Calculated properties

formula & symmetry & system & functional & remark & result & expt. \\
\hline
cubic LaPt$_{3}$ & Pm$\bar{3}$m & on the lattice of LaSn3 & rSCAN & - & electronic DOS in a window of about ±0.2 eV centered on the Fermi energy 0.683 states/eV per atom & - \\
L12 AlPt$_{3}$ & - & -2% biaxial strain in the (111) plane & GGA-PBEsol & - & electronic DOS in a window of about ±0.2 eV centered on the Fermi energy 0.626 states/eV per atom; Fermi velocity averaged over the Fermi surface 3.948 10⁵ m/s; strain-induced change in total energy 19.83 meV atom⁻¹; mean in-plane stress (negative in compression) -10.92 GPa & - \\
tetragonal Au$_{3}$InSb$_{2}$ & I4/mmm & - & WC & - & electronic DOS in a window of about ±0.2 eV centered on the Fermi energy 0.420 states/eV per atom & - \\
orthorhombic IrNiW$_{2}$ & Pmm2 & - & r²SCAN & - & electronic DOS in a window of about ±0.2 eV centered on the Fermi energy 0.622 states/eV per atom; Fermi velocity averaged over the Fermi surface 4.396 10⁵ m/s; polarization-averaged intraband plasma energy 5.283 eV; direction-averaged ρλ 9.213 10⁻¹⁶ Ω m² & - \\
rhombohedral AlNiSr$_{2}$ & R3m & - & r2SCAN+rVV10 & - & electronic DOS in a window of about ±0.2 eV centered on the Fermi energy 0.811 states/eV per atom; Fermi velocity averaged over the Fermi surface 3.962 10⁵ m/s & - \\
Rb2NaHgF6 & Fm-3m & on the lattice of Rb2NaZnF6 & optPBE-vdW & doubtful: the average over energy may be far from the value at the Fermi level itself, and can even change the other way & electronic DOS in a window of about ±0.2 eV centered on the Fermi energy 0.821 states/eV per atom & - \\
orthorhombic Mn$_{3}$Ni$_{2}$PdPt$_{2}$ & Pmmm & - & GGA-PBEsol & - & electronic DOS in a window of about ±0.2 eV centered on the Fermi energy 0.664 states/eV per atom; electron spin polarization in an energy window around E$_{F}$ 23.74 %; largest single-site spin moment (m$_{max}$) 3.495 Bohr magnetons; magneto-crystalline anisotropy energy per atom (positive values indicate an easy axis) 0.155 meV atom⁻¹; volumetric magnetocrystalline anisotropy K$_{mc}$ (positive for easy axis, negative for easy plane) 1.883 MJ/m³; local orbital moment on the most magnetic species 0.038 Bohr magnetons & - \\
hexagonal PtRu$_{2}$ & P$\bar{6}$m2 & - & LDA & - & electronic DOS in a window of about ±0.2 eV centered on the Fermi energy 1.039 states/eV per atom & - \\
tetragonal HfMnNiTi & P4mm & on the lattice of HfTiMnRh & GGA-PBEsol & - & electronic DOS in a window of about ±0.2 eV centered on the Fermi energy 0.770 states/eV per atom; Fermi velocity averaged over the Fermi surface 3.235 10⁵ m/s & - \\
monoclinic CaN$_{4}$Sr & C2 & - & optB88-vdW & - & electronic DOS in a window of about ±0.2 eV centered on the Fermi energy 0.453 states/eV per atom & - \\
orthorhombic CuPtVW & Pmmm & - & GGA-PBEsol & - & electronic DOS in a window of about ±0.2 eV centered on the Fermi energy 0.993 states/eV per atom; Fermi velocity averaged over the Fermi surface 3.510 10⁵ m/s; Hill-averaged shear modulus G$_{H}$ 89.87 GPa; VRH-averaged elastic modulus E 241.4 GPa; polarization-averaged intraband plasma energy 5.627 eV; direction-averaged ρλ 6.434 10⁻¹⁶ Ω m² & - \\
tetragonal C$_{4}$CoFeMn$_{2}$ & I$\bar{4}$ & - & BEEF-vdW & - & electronic DOS in a window of about ±0.2 eV centered on the Fermi energy 0.410 states/eV per atom; electron spin polarization in an energy window around E$_{F}$ -87.38 %; largest single-site spin moment (m$_{max}$) 0.791 Bohr magnetons & - \\
orthorhombic AuSnSr$_{2}$ & Amm2 & on the lattice of Sr2AuAl & HSE & - & electronic DOS in a window of about ±0.2 eV centered on the Fermi energy 0.637 states/eV per atom; Fermi velocity averaged over the Fermi surface 4.117 10⁵ m/s; Hill-averaged shear modulus G$_{H}$ 9.25 GPa; VRH-averaged elastic modulus E 25.70 GPa; Poisson's ratio ν$_{H}$ in the Hill approximation 0.390; isotropic aggregate V$_{P}$ 2.846 km s⁻¹ & - \\
Pd7Ni & Fm-3m & - & HISS & - & electronic DOS in a window of about ±0.2 eV centered on the Fermi energy 0.631 states/eV per atom; electron spin polarization in an energy window around E$_{F}$ -78.72 %; largest single-site spin moment (m$_{max}$) 1.352 Bohr magnetons & - \\
tetragonal AlFeSn & I4mm & +0.75% biaxial strain in the (001) plane & vdW-DF-cx & - & electronic DOS in a window of about ±0.2 eV centered on the Fermi energy 0.198 states/eV per atom; Fermi velocity averaged over the Fermi surface 5.794 10⁵ m/s; electron spin polarization in an energy window around E$_{F}$ 84.95 %; largest single-site spin moment (m$_{max}$) 1.169 Bohr magnetons & - \\
Nb3W5 & Im-3m & -3.6% biaxial strain in the (001) plane, other dimensions held & r²SCAN & - & electronic DOS in a window of about ±0.2 eV centered on the Fermi energy 0.421 states/eV per atom; strain-induced change in total energy 89.08 meV atom⁻¹; mean in-plane stress (negative in compression) -26.02 GPa & - \\
Al$_{4}$CoGe$_{2}$Y$_{2}$ & - & (001)-oriented film, about 10 Å thick (on the ordered crystal's own axes), with La for the outermost Y & LDA+SOC & - & electronic DOS in a window of about ±0.2 eV centered on the Fermi energy 0.628 states/eV per atom & - \\
MnCo3 & Pm-3m & - & LAK & - & electronic DOS in a window of about ±0.2 eV centered on the Fermi energy 0.490 states/eV per atom; Fermi velocity averaged over the Fermi surface 3.929 10⁵ m/s; electron spin polarization in an energy window around E$_{F}$ -59.56 %; largest single-site spin moment (m$_{max}$) 3.744 Bohr magnetons & Co0.75Mn0.25 (alloy, Fm-3m): ordered moment 0.6 μB (for Co, average moment) \\
GeSe2 & R-3m & - & r2SCAN+D3(BJ) & doubtful: it relaxed to a cell whose proportions differ from the given one's by over 8% & electronic DOS in a window of about ±0.2 eV centered on the Fermi energy 0.267 states/eV per atom; Fermi velocity averaged over the Fermi surface 3.143 10⁵ m/s & - \\
monoclinic CoGe & C2/m & - & HSE12s & - & electronic DOS in a window of about ±0.2 eV centered on the Fermi energy 0.292 states/eV per atom & - \\
trigonal Cr$_{4}$Mo$_{2}$V$_{3}$ & P$\bar{3}$m1 & (10$\bar{1}$0)-oriented surface, 3.6 Å film & N12 & - & electronic DOS in a window of about ±0.2 eV centered on the Fermi energy 1.278 states/eV per atom & - \\
orthorhombic Mg$_{4}$Sn$_{3}$ & Immm & +3.6% shear strain between [100] and [010] & r²SCAN & - & electronic DOS in a window of about ±0.2 eV centered on the Fermi energy 0.371 states/eV per atom; strain-induced change in total energy 1.244 meV atom⁻¹; shear stress 0.447 GPa & - \\
tetragonal S$_{2}$Sm & P4/nmm & - & rVV10 & - & electronic DOS in a window of about ±0.2 eV centered on the Fermi energy 1.522 states/eV per atom; largest single-site spin moment (m$_{max}$) 5.267 Bohr magnetons; ΔE relative to P21/c 51.79 meV atom⁻¹ & - \\
hexagonal COV$_{2}$ & P6$_{3}$/mmc & - & MS-B86bl & - & electronic DOS in a window of about ±0.2 eV centered on the Fermi energy 0.539 states/eV per atom & - \\